Calculated properties

According to r2SCAN, NbTaC2 in #164 has a lattice constant a of 3.701 angstrom and a c of 8.850 angstrom. At the LDA level, Cu3Pd2 in #123 shows a lattice constant a of 2.939 angstrom and a c of 14.24 angstrom. According to PBEsol, Sn4GeS3Te2 in Cm (+4.5% uniaxial strain along [010]) (remark: doubtful) has a lattice constant a of 7.116 angstrom, a c of 16.98 angstrom, a mean nearest-neighbour distance of 2.843 angstrom, a minimum first-shell coordination distance d_min of Te of 2.897 angstrom, a distance from tellurium to the furthest atom in its first coordination sphere of 3.213 angstrom and a strain averaged over the two transverse directions of -1.519 %. According to PBE, a Mo substitutional on Fe (site 2 of 2) in C14 Laves phase Fe2Ti in #194 (12.5% Mo doping) has a lattice constant a of 4.809 angstrom, a c of 7.884 angstrom, a mean dopant–neighbour distance over the 6 closest atoms of 2.480 angstrom and a volumetric strain based on volume per atom of 3.656 %. According to PBE, Al2PAs in #115 has a lattice constant a of 3.978 angstrom, a c of 11.23 angstrom, a mass per unit volume of 2.988 g cm⁻³, a mean nearest-neighbour distance of 2.427 angstrom and a smallest interatomic separation of 2.404 angstrom. According to r2SCAN, Mo3WHf2N6 in #156 (biaxially strained by -1.5% in the (0001) plane) has a lattice constant a of 2.869 angstrom, a c of 17.42 angstrom, a mass per unit volume of 12.20 g cm⁻³, a mean nearest-neighbour distance of 2.187 angstrom, a minimum first-shell coordination distance d_min of W of 2.181 angstrom and a distance from tungsten to the furthest atom in its first coordination sphere of 2.183 angstrom. According to PBEsol, HfCo2Si2 in #139 has a lattice constant a of 3.689 angstrom, a c of 9.523 angstrom, a mass per unit volume of 9.034 g cm⁻³, a mean nearest-neighbour distance of 2.342 angstrom and an average distance from Hf to its 16 nearest neighbors of 2.932 angstrom. In experiments on TlCl (Fm-3m), the density is 6.37 g/cm³ (NaCl structure). In experiments on TlCl (Fm-3m), a = 6.3 Å (film). At the r2SCAN level, TlCl in Fm-3m shows a lattice constant a of 6.429 angstrom, a mass per unit volume of 5.996 g cm⁻³ and a mean nearest-neighbour distance of 3.214 angstrom. Experiment gives unstrained GaN (P63mc) a = 3.18, c = 5.16 Å. Experiment gives unstrained GaN (wurtzite, P63mc) a density of 6.1 g/cm³ (300 K). According to PBEsol, wurtzite GaN in P63mc (-0.8% biaxial strain in the (11-20) plane) has a lattice constant a of 3.168 angstrom, a c of 5.144 angstrom, a mass per unit volume of 6.179 g cm⁻³, a mean nearest-neighbour distance of 1.938 angstrom, a minimum first-shell coordination distance d_min of N of 1.938 angstrom and a distance from nitrogen to the furthest atom in its first coordination sphere of 1.943 angstrom. At the PBE level, AlTaCSi in #160 shows a lattice constant a of 3.052 angstrom and a c of 19.81 angstrom. According to rev-vdW-DF2, a two-dimensional crystal of molybdenum ditelluride (2L, θ = 0°, Te-over-hollow registry) has a lattice constant a of 3.534 angstrom, a mean nearest-neighbour distance of 2.730 angstrom, a distance between the outermost atomic planes of 10.69 angstrom and a distance between the centres of the two layers of 7.066 angstrom. When K2S (Fm-3m) is measured, a = 7.406 Å (cubic) and the density is 1.805 g/cm³ (C1 (antifluorite)). At the PBEsol level, K2S in Fm-3m shows a lattice constant a of 7.343 angstrom, a mass per unit volume of 1.850 g cm⁻³, a mean nearest-neighbour distance of 3.180 angstrom and an average distance from K to its 4 nearest neighbors of 3.180 angstrom. At the r2SCAN level, Ta2In2SrO9 in #139 (at a pressure of 4 GPa) shows a lattice constant a of 3.935 angstrom, a c of 23.00 angstrom, a mass per unit volume of 7.673 g cm⁻³, a mean nearest-neighbour distance of 2.048 angstrom and a mean In-site bond distance (CN = 4) of 2.123 angstrom. Measurements on LiBiF6 (R-3) find a = 5.18 Å (powder). According to PBEsol, lithium hexafluorobismuthate in #148 (remark: doubtful) has a lattice constant a of 5.187 angstrom. Experiment gives B6O (R-3m) a = 5.367, c = 12.325 Å and a density of 2.64 g/cm³ (B4C type, powder). At the PBEsol level, boron suboxide in #166 shows a lattice constant a of 5.370 angstrom, a c of 12.26 angstrom, a mass per unit volume of 2.631 g cm⁻³ and a mean nearest-neighbour distance of 1.575 angstrom. At the r2SCAN level, a K substitutional on Na in sodium tetraiodoaluminate in #62 (sublattice concentration 1/4) shows a lattice constant a of 15.23 angstrom, a unit-cell parameter b of 8.237 angstrom, a c of 8.325 angstrom, a mean dopant–neighbour distance over the 6 closest atoms of 3.536 angstrom and a volumetric strain based on volume per atom of 3.446 %. According to LDA, a two-dimensional crystal of Bi2AsSb3Se4Te5 (uniaxially strained by -1.2% along a shortest lattice vector) has a lattice constant a of 4.041 angstrom, a unit-cell parameter b of 21.39 angstrom, a mean nearest-neighbour distance of 2.867 angstrom, a distance between the outermost atomic planes of 7.120 angstrom, a minimum first-shell coordination distance d_min of Se of 2.765 angstrom and a distance from selenium to the furthest atom in its first coordination sphere of 3.060 angstrom. Experiment gives BP (cubic, F-43m) at ambient pressure a density of 2.9 g/cm³ (298 K). Experiment gives BP (zinc blende, F-43m) at ambient pressure a = 4.537 Å. According to PBEsol, zinc-blende boron phosphide (at a pressure of 20 GPa) has a lattice constant a of 4.372 angstrom, a mass per unit volume of 3.320 g cm⁻³, a mean nearest-neighbour distance of 1.893 angstrom, a minimum first-shell coordination distance d_min of P of 1.893 angstrom, a distance from phosphorus to the furthest atom in its first coordination sphere of 1.893 angstrom and a relative change in volume ΔV/V0 of -9.359 %. As measured, unstrained IrO2 (rutile, P42/mnm) has a = 4.499, c = 3.153 Å (300 K, synchrotron powder XRD). As measured, unstrained IrO2 (tetragonal, P42/mnm) has a density of 11.7 g/cm³ (298 K). At the PBEsol level, rutile iridium oxide (biaxially strained by +2.4% in the (001) plane) shows a lattice constant a of 4.579 angstrom, a c of 3.104 angstrom, a mass per unit volume of 11.44 g cm⁻³, a mean nearest-neighbour distance of 1.982 angstrom, a minimum first-shell coordination distance d_min of O of 1.982 angstrom and a distance from oxygen to the furthest atom in its first coordination sphere of 1.996 angstrom. Experimentally, Ti (fcc, Fm-3m) has a = 4.116 Å (film, nanostructure, nanocrystalline, ECR plasma sputtered on NaCl, X-ray and electron diffraction). According to r2SCAN, fcc titanium has a lattice constant a of 4.116 angstrom. At the PBEsol level, GaInN2 in #160 (uniaxially strained by +0.5% along [0001]) shows a lattice constant a of 3.343 angstrom, a c of 16.61 angstrom, a mass per unit volume of 6.588 g cm⁻³, a mean nearest-neighbour distance of 1.995 angstrom, a minimum first-shell coordination distance d_min of N of 1.926 angstrom and a distance from nitrogen to the furthest atom in its first coordination sphere of 2.167 angstrom. At the PBEsol level, Al2AsSb in P-4m2 shows a lattice constant a of 4.190 angstrom, a c of 5.926 angstrom, a mass per unit volume of 4.001 g cm⁻³, a mean nearest-neighbour distance of 2.534 angstrom, a minimum first-shell coordination distance d_min of As of 2.501 angstrom and a distance from arsenic to the furthest atom in its first coordination sphere of 2.501 angstrom. Experimentally, HfB2 (AlB2 type, P6/mmm) at ambient pressure has a = 3.142, c = 3.477 Å. Experimentally, HfB2 (hexagonal, P6/mmm) at ambient pressure has a density of 11.19 g/cm³ (theoretical density). According to PBEsol, hexagonal hafnium diboride (at a pressure of 5 GPa) has a lattice constant a of 3.110 angstrom, a c of 3.431 angstrom, a mass per unit volume of 11.56 g cm⁻³, a mean nearest-neighbour distance of 2.025 angstrom, a minimum first-shell coordination distance d_min of B of 1.796 angstrom and a distance from boron to the furthest atom in its first coordination sphere of 1.796 angstrom. At the PBEsol level, NbWMo2 in Fm-3m shows a lattice constant a of 6.332 angstrom, a mass per unit volume of 12.26 g cm⁻³ and a mean nearest-neighbour distance of 2.742 angstrom. According to PBE, B substituting for Si in SiC in I-4m2 (under -1.2% of biaxial strain in the (001) plane, 1 in 16) has a lattice constant a of 3.060 angstrom, a c of 4.365 angstrom, a mean dopant–neighbour distance over the 4 closest atoms of 1.748 angstrom and a volumetric strain based on volume per atom of -1.112 %. At the r2SCAN+D3(BJ) level, a P substitutional on S in Janus SnSSe in #156 (sublattice concentration 1/9) shows a lattice constant a of 3.767 angstrom, a c of 5.874 angstrom, a mean dopant–neighbour distance over the 3 closest atoms of 2.606 angstrom and a volumetric strain based on volume per atom of -2.247 %. When CdS (P63mc) is measured, the density is 4.82 g/cm³ (300 K). At the PBEsol level, cadmium sulfide in #36 shows a lattice constant a of 4.130 angstrom, a unit-cell parameter b of 7.151 angstrom, a c of 6.721 angstrom, a mass per unit volume of 4.834 g cm⁻³, a mean nearest-neighbour distance of 2.525 angstrom and an average distance from S to its 4 nearest neighbors of 2.526 angstrom. Experimentally, Ti2CS (P63/mmc) has a = 3.21, c = 11.2 Å (hexagonal) and a density of 4.6 g/cm³ (polycrystal, spark plasma sintered). According to PBEsol, Ti2CS in #194 has a lattice constant a of 3.166 angstrom, a c of 11.14 angstrom, a mass per unit volume of 4.801 g cm⁻³, a mean nearest-neighbour distance of 2.224 angstrom, a minimum first-shell coordination distance d_min of S of 2.479 angstrom and a distance from sulfur to the furthest atom in its first coordination sphere of 2.479 angstrom. At the LDA level, PdRb2Te2 in #71 (biaxially strained by +3% in the (001) plane) shows a lattice constant a of 4.084 angstrom, a unit-cell parameter b of 8.069 angstrom, a c of 10.24 angstrom, a mass per unit volume of 5.244 g cm⁻³, a mean nearest-neighbour distance of 3.008 angstrom and a minimum first-shell coordination distance d_min of Pd of 2.640 angstrom. At the r2SCAN level, In4CuAg3 in #25 (biaxially strained by +0.75% in the (001) plane) shows a lattice constant a of 3.166 angstrom, a unit-cell parameter b of 8.838 angstrom, a c of 5.831 angstrom, a mass per unit volume of 8.616 g cm⁻³, a mean nearest-neighbour distance of 2.825 angstrom and a minimum first-shell coordination distance d_min of In of 2.762 angstrom. According to PBEsol, AlGaP2 in #115 has a lattice constant a of 3.857 angstrom, a c of 5.447 angstrom, a mass per unit volume of 3.251 g cm⁻³, a mean nearest-neighbour distance of 2.361 angstrom, a minimum first-shell coordination distance d_min of Ga of 2.360 angstrom and a distance from gallium to the furthest atom in its first coordination sphere of 2.360 angstrom. Experimentally, MgB2 (P6/mmm) has a = 3.083, c = 3.521 Å (AlB2 type) and a density of 2.62 g/cm³ (X-ray density). At the PBEsol level, AlB2-type MgB2 in P6/mmm shows a lattice constant a of 3.061 angstrom, a c of 3.505 angstrom, a mass per unit volume of 2.681 g cm⁻³, a mean nearest-neighbour distance of 2.008 angstrom, a minimum first-shell coordination distance d_min of B of 1.768 angstrom and a distance from boron to the furthest atom in its first coordination sphere of 1.768 angstrom.